Calculated properties

1. NiAgCu2 (space group P4/mmm, No. 123): PBEsol ρ × λ (directional average) 8.936 10⁻¹⁶ Ω m², resistivity–mean free path product in the basal plane 9.259 10⁻¹⁶ Ω m², out-of-plane (c-axis) ρλ product 8.353 10⁻¹⁶ Ω m², VRH Poisson's ratio 0.352, polycrystalline longitudinal elastic wave velocity v_l 4.923 km/s, transverse elastic wave velocity in the polycrystal 2.352 km/s
2. CoRh2IrS6 (space group R-3, No. 148): r²SCAN average volume per atom 16.9 A^3/atom
3. Ni9Ga (space group P4/m): PBE bulk modulus K 191 GPa
4. RbTi(CO3)2 (space group R-3m, No. 166): r2SCAN+rVV10 energy gain of the FM state over the most stable alternative spin configuration -5 meV per magnetic atom
5. rock salt TiN (space group Fm-3m, No. 225), -2.4% uniaxial strain along [110]: PBEsol minimum optical phonon frequency ω_min at the Γ point (imaginary modes negative) 525.0 cm-1, λ 0.656, electronic MFP λ_e (T = 300 K) 4.571 nm
6. Ba2CuTeO6 (space group C2/m, No. 12): r²SCAN average volume per atom 14.2 A^3/atom [observed: Ba2CuTeO6 (I4/m): volume = 13.50 Å³/atom (diffraction)]
7. CoTiAl3 (space group P3m1, No. 156): EAM (force field) (remark: without LO-TO splitting) highest-frequency Γ mode without LO–TO splitting 301 cm-1
8. Sr2BiCoO6 (space group P-1, No. 2): r2SCAN+U magnetic moment 0.00 Bohr magnetons per atom
9. fluorite-type LuH2: vdW-DF-cx calculated energy gap 0.00 eV [observed: band gap = 0 eV (a metal, no gap)]
10. LaMnSiN (space group P4/nmm): r²SCAN magnetic moment 0.00 Bohr magnetons per atom
11. LiTi2In3 (space group P4/mmm, No. 123): r²SCAN calculated energy gap 0.00 eV
12. NaPF6 (space group F-43m, No. 216): PBE0 average volume per atom 13.7 A^3/atom [observed: NaPF6 (Fm-3m): volume = 13.79 Å³/atom (diffraction)]
13. KCdP (space group P-6m2): r²SCAN density 3.58 g/cm3, decomposition energy (negative if stable) 18 meV/atom, E_coh 2.23 eV per atom
14. Cu4TiTe4 (space group P-43m, No. 215): r2SCAN+rVV10, averaged at 300 K direction-averaged hole mass 0.81 m0
15. In2AlPAs2 (space group Cm, No. 8), at 4 GPa: MS2 direction-averaged hole mass m_h (harmonic mean) 0.189 m0
16. CaPd6Al (space group P4/mmm, No. 123): r²SCAN magnetic moment 0.00 Bohr magnetons per atom